Calculated properties

Within r²SCAN+rVV10 and r²SCAN, CdBeTe₂ [Cm, no. 8] is found to have a Froehlich coupling parameter of the electron polaron of 0.341, an Eb (electron polaron) of 9.1 meV, a m*_pol (electron) of 0.18 m0, a Fröhlich coupling constant α for holes of 0.554, an Eb (hole polaron) of 15 meV and a polaron mass for holes of 0.37 m0.
Within r²SCAN, Hf2ZrPd9 [P4/mmm] is found to have a formation energy of -0.85 eV per atom.
Zn₄Ta₂O₉ [P3̄c1, no. 165] (at 300 K) was studied in r²SCAN, where its wavenumber below which vibrational modes carry 50% of the heat current equals 57 1/cm and its wavenumber below which vibrational modes carry 90% of the heat current equals 208 1/cm.
Within r²SCAN, YCo2Ga2 [P4/nmm] is found to have a main component Vzz of the EFG tensor at Y of 1.54 ×10²¹ V/m² and an Y quadrupolar asymmetry parameter ηQ of 0.00.
Within r²SCAN, ScSi [Cmcm, no. 63] is found to have an elastic constant C44 of 92.7 GPa, an elastic constant C55 of 96.7 GPa and an elastic constant C66 of 70.6 GPa.
Within r²SCAN, VZn [P2₁/m, no. 11] is found to have a dNN(V–V) of 2.43 Å, a dNN(Zn–Zn) of 2.56 Å and a distance between the nearest vanadium and zinc atoms of 2.61 Å.
Within r²SCAN, Os₂BC₃ [Fmm2, no. 42] is found to have a lowest ω_opt(Γ) (< 0 if imaginary) of 96.98 1/cm.
Within HSE12s, Ir₄Co [I4/m, no. 87] is found to have a calculated band-gap energy of 0.00 eV.
Experiment gives Cu3N (cubic anti-ReO3, Pm-3m) a highest zone-centre phonon of 629.1 cm⁻¹ (film, FTIR reflectivity and transmissivity). Within HSE06, Cu3N [Pm-3m] (-1.5% uniaxial strain along [111]) (remark: without LO-TO splitting) is found to have a top zone-centre optical mode of 667 1/cm.
SrAgAuGa₂ [Imm2, no. 44] was studied in r²SCAN, where its bandwidth of hyperbolic dispersion equals 0.00 eV and its average interband ε₂ between 800 and 2500 nm equals 26.
CrGaF4 [C2/c] was studied in r²SCAN+rVV10, where its highest spin moment of any atom equals 2.552 μ_B.
In experiments on Ti3Au (Pm-3n), the volume is 16.54 Å³/atom (diffraction). A15 Ti₃Au was studied in B3LYP, where its volume per atom equals 16.9 Å³ per atom.